hcp Ru in P6₃/mmc | PBEsol | lowest optical phonon at the zone centre (negative if imaginary) 196.2 cm⁻¹ | mean linear thermal expansion coefficient at 300 K 5.826 10⁻⁶/K | thermal expansion coefficient across the c axis at 300 K 5.247 10⁻⁶/K | thermal expansion coefficient along the c axis at 300 K 6.983 10⁻⁶/K | mean Grüneisen parameter at 300 K 2.089 | heat capacity at constant pressure at 300 K 23.78 J/(mol K) [expt.: linear thermal expansion coefficient 6.7 10⁻⁶/K (polycrystal, 273 to 373 K), linear thermal expansion coefficient 6.7 10⁻⁶/K (hcp, in the basal plane, 300 K), linear thermal expansion coefficient 8.8 10⁻⁶/K (hexagonal, along c, 323 K), heat capacity 23.3 J/(mol K) (cph, 273 K)]
Al₅NbTi₂ in Pmmm | PET-OMAD-S (machine-learned potential) | lowest optical phonon at the zone centre (negative if imaginary) 157.8 cm⁻¹ | mean linear thermal expansion coefficient at 300 K 10.10 10⁻⁶/K | mean Grüneisen parameter at 300 K 1.466 | heat capacity at constant pressure at 300 K 179.84 J/(mol K) | entropy at 298.15 K 191.36 J/(mol K)
Zr₃HfN₄ in Pmmm | PET-OMAD-S (machine-learned potential) | lowest optical phonon at the zone centre (negative if imaginary) 128.3 cm⁻¹ | mean linear thermal expansion coefficient at 300 K 6.663 10⁻⁶/K | mean Grüneisen parameter at 300 K 1.776 | heat capacity at constant pressure at 300 K 158.24 J/(mol K) | entropy at 298.15 K 160.08 J/(mol K)
In₄As₃Bi in P4̄3m | r2SCAN | lowest optical phonon at the zone centre (negative if imaginary) 40.90 cm⁻¹ | mean linear thermal expansion coefficient at 300 K 5.721 10⁻⁶/K | mean Grüneisen parameter at 300 K 0.673 | heat capacity at constant pressure at 300 K 192.48 J/(mol K) | entropy at 298.15 K 331.84 J/(mol K)
HgCdS2 in P3m1 | PBEsol | lowest optical phonon at the zone centre (negative if imaginary) 32.56 cm⁻¹ | mean linear thermal expansion coefficient at 300 K 3.173 10⁻⁶/K | thermal expansion coefficient across the c axis at 300 K 2.532 10⁻⁶/K | thermal expansion coefficient along the c axis at 300 K 4.455 10⁻⁶/K | mean Grüneisen parameter at 300 K 0.375 | heat capacity at constant pressure at 300 K 93.36 J/(mol K)
PbCdAs₂ in P4̄m2 | PET-OMAD-S (machine-learned potential) | lowest optical phonon at the zone centre (negative if imaginary) 35.62 cm⁻¹ | mean linear thermal expansion coefficient at 300 K 6.515 10⁻⁶/K | mean Grüneisen parameter at 300 K 0.676 | heat capacity at constant pressure at 300 K 96.64 J/(mol K) | entropy at 298.15 K 176.08 J/(mol K)
SnBe₂GeP₄ in I4̄ | PBEsol | lowest optical phonon at the zone centre (negative if imaginary) 111.8 cm⁻¹ | mean linear thermal expansion coefficient at 300 K 4.490 10⁻⁶/K | mean Grüneisen parameter at 300 K 0.618 | heat capacity at constant pressure at 300 K 160.96 J/(mol K) | entropy at 298.15 K 171.04 J/(mol K)
TaSi2C3 in P3m1 | r2SCAN | lowest optical phonon at the zone centre (negative if imaginary) 98.83 cm⁻¹ | mean linear thermal expansion coefficient at 300 K 2.391 10⁻⁶/K | mean Grüneisen parameter at 300 K 0.679 | heat capacity at constant pressure at 300 K 96.30 J/(mol K) | entropy at 298.15 K 83.58 J/(mol K)
YSc₂N₃ in P2₁/m | PBEsol | lowest optical phonon at the zone centre (negative if imaginary) 145.1 cm⁻¹ | mean linear thermal expansion coefficient at 300 K 8.493 10⁻⁶/K | mean Grüneisen parameter at 300 K 1.841 | heat capacity at constant pressure at 300 K 119.88 J/(mol K) | entropy at 298.15 K 105.78 J/(mol K)
AlB2-type NbB₂ | LDA | lowest optical phonon at the zone centre (negative if imaginary) 439.1 cm⁻¹ | mean linear thermal expansion coefficient at 300 K 5.396 10⁻⁶/K | thermal expansion coefficient across the c axis at 300 K 3.038 10⁻⁶/K | thermal expansion coefficient along the c axis at 300 K 10.11 10⁻⁶/K | mean Grüneisen parameter at 300 K 1.688 | heat capacity at constant pressure at 300 K 49.08 J/(mol K) [expt.: linear thermal expansion coefficient 8 10⁻⁶/K (300 to 1300 K), linear thermal expansion coefficient 5.51 10⁻⁶/K (polycrystal, in the basal plane, 298 to 1023 K, high-temperature X-ray diffraction), linear thermal expansion coefficient 8.5 10⁻⁶/K (powder, along c, 300 K, high-temperature X-ray diffraction), heat capacity 49.41 J/(mol K) (298.16 K, drop calorimetry)]
Ga2Al3P5 in C2 | r2SCAN | lowest optical phonon at the zone centre (negative if imaginary) 125.0 cm⁻¹ | mean linear thermal expansion coefficient at 300 K 3.887 10⁻⁶/K | mean Grüneisen parameter at 300 K 0.617 | heat capacity at constant pressure at 300 K 209.8 J/(mol K) | entropy at 298.15 K 222.1 J/(mol K)
AlW₃ in Pm3̄n | PET-OMAD-S (machine-learned potential) | lowest optical phonon at the zone centre (negative if imaginary) 114.4 cm⁻¹ | mean linear thermal expansion coefficient at 300 K 6.131 10⁻⁶/K | mean Grüneisen parameter at 300 K 1.814 | heat capacity at constant pressure at 300 K 92.84 J/(mol K) | entropy at 298.15 K 123.60 J/(mol K)